post-perovskite MgGeO3 [Cmcm], V substituting for Ge, 1 in 6 | DFT-HSE06 | computed max. energy gap near E$_{F}$ 3.251 eV | computed energy separation between the highest filled and lowest empty states 3.251 eV | cell spin magnetic moment 1 μB | maximum local spin moment 0.855 μB [measured: undoped MgGeO3 (Pbca): optical gap = 5.68 eV (polycrystal, 295 K, diffuse reflectance)]
orthorhombic indium(II) sulfide [#58], Rh at the In position, 1 out of 16 | DFT (LDA) | computed max. energy gap near E$_{F}$ 0.977 eV | computed energy separation between the highest filled and lowest empty states 0.977 eV [measured: undoped InS (orthorhombic, Pnnm): band gap = 2.07 eV (4.2 K)]
monoclinic Ta$_{2}$GeO$_{6}$ [#9], Se at the O position (site 4 of 6), 1 out of 24 | DFT-HSE06 | computed max. energy gap near E$_{F}$ 2.987 eV | computed energy separation between the highest filled and lowest empty states 2.987 eV
tetragonal phosphonium bromide [#129] | HSE06+D3(BJ) | computed max. energy gap near E$_{F}$ 5.337 eV | computed energy separation between the highest filled and lowest empty states 5.337 eV
tetragonal Bi$_{2}$Ca$_{4}$O [#139], neutral missing Ca atom (10-fold site), periodic cell with 35 atoms | r²SCAN+D3(BJ)-ATM (remark: doubtful: the moment doesn't fit the electron count, so bands are partly filled on this k-mesh) | computed max. energy gap near E$_{F}$ 1.236 eV | computed energy separation between the highest filled and lowest empty states 0.000 eV
monoclinic SnGa$_{2}$Mg$_{3}$O$_{8}$ [#8] | evGW0@r²SCAN | computed max. energy gap near E$_{F}$ 4.765 eV | computed energy separation between the highest filled and lowest empty states 4.765 eV
rhombohedral TaFeMn$_{2}$O$_{6}$ [#146] | LDA+U | computed max. energy gap near E$_{F}$ 1.313 eV | computed energy separation between the highest filled and lowest empty states 1.313 eV
NaLiPo [P4/nmm] | DD-RSH-CAM | computed max. energy gap near E$_{F}$ 2.335 eV | computed energy separation between the highest filled and lowest empty states 2.335 eV